First-principles data

CeScH2Br4 [P-6m2]; r2SCAN+rVV10; minimum cerium–hydrogen bond distance d_min 2.20 angstrom; minimum scandium–hydrogen bond distance d_min 2.20 angstrom; minimum scandium–bromine bond distance d_min 2.83 angstrom; minimum cerium–bromine bond distance d_min 2.99 angstrom
SrAgAsO4 [Cmcm], Sr-site Li (LiSr); r2SCAN with HSE06 band edges (remark: further charges may be stable); E_ZPL (electron capture, initial charge 0) 1.81 eV; ⟨ħω⟩ (e⁻ capture, initial q = 0) 51 meV; classical barrier for nonradiative electron capture in the 0 charge state 0.12 eV; photoluminescence peak energy for radiative recombination of a conduction-band electron with the defect in charge state 0 0.71 eV; full width at half maximum of the emission band at 300 K for electron capture at charge 0 0.64 eV
calcite-type GaBO3 [R-3c]; HSE; formation energy -2.2 eV per atom
Sr4Fe3MoO12 [P4/mmm]; r2SCAN+U; minimum iron–oxygen bond distance d_min 1.89 angstrom; minimum molybdenum–oxygen bond distance d_min 1.90 angstrom; minimum strontium–oxygen bond distance d_min 2.70 angstrom
NiPt3Cu12 [P4/mmm]; r²SCAN; computed band gap Eg 0.0 eV
fcc Pd(111) on a hexagonal NiAs(10-10) substrate; r2SCAN+rVV10; work of separation W_sep 2.99 J/m²; d_min (film–substrate) 2.29 angstrom; contact potential difference Φ(Pd) − Φ(NiAs) 0.24 eV
Ca2Ni3O8 [C2/m]; AMSET without the carriers' screening of phonons (r2SCAN's bands fitted to HSE06's, with spin-orbit coupling); polar optical phonon (POP) fraction of intrinsic hole scattering at 600 K 97 %; p-type power factor anisotropy at 600 K (AMSET, best-axis peak over worst-axis value at the same doping) 4.5; peak thermoelectric power factor (PF) for holes along the most favorable axis calculated with AMSET at 600 K 5.0 μW/(cm K²); p-type conductivity at p = 10¹⁹ cm⁻³ and 600 K (AMSET) 2 S/cm; μh (p = 10¹⁹ cm⁻³, 600 K, AMSET) 1 cm²/(V s)
PtPd2 [P-3m1], +3% biaxial strain in (0001), no Poisson relaxation; SevenNet-0 (machine-learned potential); lowest zone-center optical phonon frequency (negative if imaginary) 56.20 cm-1
RbYbCl3 [P6_3/mmc]; r2SCAN+rVV10; conduction-band effective mass parallel to the ab plane 0.80 m₀; electron effective mass along c 0.30 m₀
TlIn2GaSe4 [I222]; r2SCAN + spin-orbit coupling; valence-band spin splitting 7 meV; coefficient α of the SOC-induced valence-band spin splitting 0.14 eV Å; magnitude of the conduction-band spin splitting 0.00 meV; conduction band spin splitting parameter αc 0.29 eV Å
SrIrPdGaSn [P4/nmm]; r²SCAN; color coordinate L* 79; CIELAB red-green coordinate a* 0.00; CIELAB b* (+ yellow, − blue) 4; chroma in the CIE L*a*b* colour space 4
Hf5BN4 [I4/m]; HSE (remark: without LO-TO splitting); maximum zone-center phonon frequency (no LO-TO splitting) 695 cm-1
CsRhP2S7 [C2]; r2SCAN+rVV10; energy spacing of the two uppermost valence bands 0.16 eV
Pd2IrTe6 [P-31m], Ir-193 Mossbauer data; r2SCAN+rVV10; Ir Mössbauer isomer shift with respect to iridium metal -0.64 mm/s
columbite CoNb2O6; r2SCAN+U; elastic tensor component C11 235 GPa; elastic tensor component C12 124 GPa; elastic tensor component C13 129 GPa; elastic tensor component C22 229 GPa; elastic tensor component C23 104 GPa; elastic tensor component C33 279 GPa
LuNbO4 [P4/nbm]; r²SCAN; electron band mass 3.37 m₀
RbTlAg2Te2 [P-3m1], constrained to the RbKAg2Te2 lattice; HSE; computed lowest direct bandgap 1.150 eV
GdZnAl [P6_3/mmc]; Meep, on r2SCAN; wire grid polarizer contrast ratio at 365 nm 27.4 dB; pass-axis transmittance of the wire grid at 365 nm 65 %
ZrSn2SSe5 [P3m1]; rVV10; lowest zone-center optical phonon frequency (negative if imaginary) 19.88 cm-1
Ba3O2(PO4) [Cm]; r²SCAN; ⟨V_Bader⟩(Ba) 26.3 Å3; ⟨V_Bader⟩(P) 3.0 Å3; ⟨V_Bader⟩(O) 18.2 Å3
Sc4SeS2 [R-3m]; r²SCAN; atomic volume 20 Å³/atom
half-Heusler TiPtGe, Ti-site Au (AuTi), sublattice concentration 1/8; HSE; computed max. energy gap near EF 1.005 eV; computed occupied-unoccupied gap 0.000 eV
Ga2AlN3 [Imm2]; r²SCAN; Fröhlich polaron constant α of conduction electrons 0.524; stabilisation energy of the electron polaron 51 meV; effective mass of the electron polaron 0.26 m₀; dimensionless Fröhlich hole–phonon coupling constant 1.37; h⁺ polaron binding energy 135 meV
YNiSn3 [Cmmm], (110) facet, non-spin-polarized; r²SCAN; E_vac − EF 4.3 eV
Ni2SbTe2 [P6_3/mmc]; r2SCAN+rVV10; atomic volume 21 Å³/atom [observed: volume = 20.75 Å³/atom (diffraction)]
NiSi5P4 [P2_1]; Meep, on r2SCAN with the gap of HSE06; wire grid polarizer contrast ratio at 365 nm 41.2 dB; pass-axis transmittance of the wire grid at 365 nm 61 %
PdAu3In [Cmcm]; r²SCAN; ⟨V_Bader⟩(Pd) 16.9 Å3; ⟨V_Bader⟩(Au) 18.6 Å3; ⟨V_Bader⟩(In) 15.1 Å3
AlTa7N8 [Fm-3m]; r²SCAN; average Al Bader charge 2.53 e; average Ta Bader charge 1.90 e; average N Bader charge -1.98 e
La2Ag3In5 [Cmc2_1]; r²SCAN; La-5d N(EF) per eV per La atom 0.77; La-4f N(EF) per eV per La atom 0.090; Ag-4d N(EF) per eV per Ag atom 0.055; In-5s N(EF) per eV per In atom 0.051; In-5p N(EF) per eV per In atom 0.33
HRhS2 [Pmn2_1], biaxially strained by -2% in the (010) plane; r2SCAN+D3(BJ); strain energy Es 7.576 meV atom⁻¹; average in-plane normal stress (+ tensile, − compressive) -3.947 GPa
ordered W0.5Mo0.5SiC2 [P3m1]; r²SCAN; cell length a 3.101 angstrom; c lattice constant 11.04 angstrom; theoretical density 6.940 g cm⁻³; avg. NN distance rNN 1.922 angstrom; shortest C–neighbor distance in the first coordination shell 1.881 angstrom; longest center-to-vertex distance in the C coordination polyhedron 2.118 angstrom
K2PtO2 [Cmc2_1]; r²SCAN; energy spacing of the two uppermost valence bands 0.00 eV